Calculations on a P atom occupying a C lattice site in Fe2MnScC [P4/mmm] (1 in 8) with DFT-HSE06 yield an electronic density of states near the Fermi level (within about 0.4 eV) of 0.312 states/eV per atom, a spin polarization near the Fermi level of -27.05 %, a total magnetization of the cell of 36.61 μB and a largest single-site spin moment (m_max) of 3.650 μB. Calculations on calcium zinc oxysulfide (CaZnOS) [P63mc] (-0.75% uniaxial strain along [11-20]) with DFT-HSE06 yield a calculated bandgap energy of 4.1 eV. Experiment gives unstrained CaZnOS (hexagonal, P63mc) a band gap of 3.7 eV. With r2SCAN+U, we obtain for kieserite-type CoSeO4·H2O a m_e* along a of 0.50 m0, an electron effective mass along the b axis of 0.55 m0 and an effective electron mass along c* of 0.60 m0. With DD-r2SCANH, we obtain for a neutral Hg monovacancy in HgNiF6 [R-3] (32-atom cell) a calculated width of the largest electronic gap close to E_F of 2.277 eV, a calculated energy separation between the highest filled and lowest empty states of 0.000 eV, a total magnetization of the cell of 2 μB and a largest single-site spin moment (m_max) of 0.267 μB. With DFT-HSE06, we obtain for C16H11BrO2 [P-1] a calculated bandgap energy of 3.5 eV. Calculations on Ni3(BO3)2 [Pnnm] (at 300 K) with r2SCAN+U yield a κ_lat of 12 W/mK, a lattice contribution to thermal conductivity in the isotopically pure limit of 12 W/mK, a lattice thermal conductivity including grain-boundary scattering (100 nm grains) of 7.1 W/mK, a phonon thermal diffusivity of 4.1 mm²/s, a C_V/V of 2.95 MJ/(m³ K) and a C_v-weighted anharmonic phonon linewidth as % of frequency of 1.3. Calculations on 121Sb Mössbauer spectroscopy of ScSbO4 [I41md] with DFT-r2SCAN yield an isomer shift (IS) at the Sb site relative to InSb of 8.11 mm/s, a Sb quadrupole coupling constant of -4.83 mm/s, a zz component of the Sb electric-field-gradient tensor in its principal axis system of 11.0 ×10²¹ V/m² and an EFG asymmetry parameter η at the Sb site of 0.23. Calculations on Rh12La2Si7 [P-6] with DFT-r2SCAN yield a ρλ figure of merit along the worst transport axis of 51.2 ×10⁻¹⁶ Ω m². With r2SCAN+U, we obtain for PuTl2NaI6 [R3] an absolute value of the spin moment μ_S at the Pu site (SOC included) of 4.76 μB and a total m_s (with SOC) of 4.86 μB per formula unit. Calculations on PuLiCsBr5 [C2/c] with r2SCAN+rVV10 yield an electron DOS mass m_de of 9.0 m0, an effective density of states in the conduction band at 300 K of 6.8e+20 cm⁻³, a separation between the lowest conduction band and the next one of the same spin of 0.00 eV, an absolute energy difference between the majority- and minority-spin conduction band edges of 1.66 eV, an effective hole mass of 46 m0 and a density of states effective mass of holes of 13 m0. Calculations on Mg6Se5S [C2/m] with r2SCAN+rVV10 yield a D_calc of 4.00 g/cm3, an energy relative to competing phases of 6 meV atom⁻¹ and an atomisation energy per atom of 3.79 eV/atom. Calculations on MnZrO3 [R-3] with DFT-PBEsol yield a V/N of 12 A^3/atom. With HLE17, we obtain for mercury chromium sulfide (HgCr2S4) [Fd-3m] (on the r2SCAN structure) a calculated bandgap energy of 0.8 eV. Experimentally, it has an optical gap of 1.4 eV (optical absorption edge). With DFT-r2SCAN, we obtain for MgCa4Sr4 [I4/mmm] a real part of the dielectric constant at a wavelength of 633 nm of -9.3 and an imaginary part of the dielectric function at 633 nm of 5.1. Calculations on Cu2Mg2La [C2/m] with DFT-r2SCAN yield a real part of the dielectric constant at a wavelength of 633 nm of -9.7 and an imaginary part of the dielectric function at 633 nm of 15. Calculations on Cs3CrO8 [I-42m] with SevenNet-0+D3(BJ) (machine-learned potential) (remark: without LO-TO splitting) yield a top zone-centre optical mode of 909 1/cm. With r2SCAN+U+rVV10, we obtain for FeTe3O7Cl [P21/c] a valence-band hole effective mass at an angle of 8° to c of 2.9 m0, a hole effective mass along the b axis of 4.5 m0 and a hole effective mass at 8° from the normal to the bc plane of 16 m0. With HISS, we obtain for Cs2GeCl5Br(100) [I4mm] (11.0 Å film) a calculated smallest valence-to-conduction band gap at the same k-point of 3.861 eV. Calculations on Ta2WRu [Fm-3m] with DFT-r2SCAN yield a real part of the dielectric constant at a wavelength of 633 nm of 15 and an imaginary part of the dielectric function at 633 nm of 56. With DFT-r2SCAN, we obtain for AlGaFe3 [R-3m] a volume dependence of the magnetic moment, ∂ln m/∂ln V of 0.86 and a modulus of hydrostatic compression of 116 GPa. With DFT-r2SCAN, we obtain for SnPtCa [Pnma] a C11 of 120 GPa, a C12 of 46.7 GPa, a C13 of 64.6 GPa, a C22 of 152 GPa, a C23 of 87.6 GPa and a C33 of 143 GPa. Calculations on Hf3FeGa3Ge2 [P-62m] with DFT-r2SCAN yield a n(Ga 4p) per atom summed over filled states of 2.3, an occupied Ga 4p band center relative to the Fermi level of -4.48 eV, a n(Ge 4s) per atom summed over filled states of 1.2, an occupied Ge 4s band center relative to the Fermi level of -9.96 eV, a n(Ge 4p) per atom summed over filled states of 3.0 and an occupied Ge 4p band center relative to the Fermi level of -4.15 eV. With DFT-r2SCAN, we obtain for LaSr3O4 [P4/mmm] a frequency of the softest optical mode at the Brillouin-zone center of 87 1/cm and a maximum zone-center phonon frequency without the nonanalytic correction of 369 1/cm. Calculations on NbRu2Zn [Fm-3m] (on the lattice of WRu2Zn) with HSEsol yield a calculated bandgap energy of 0.0 eV.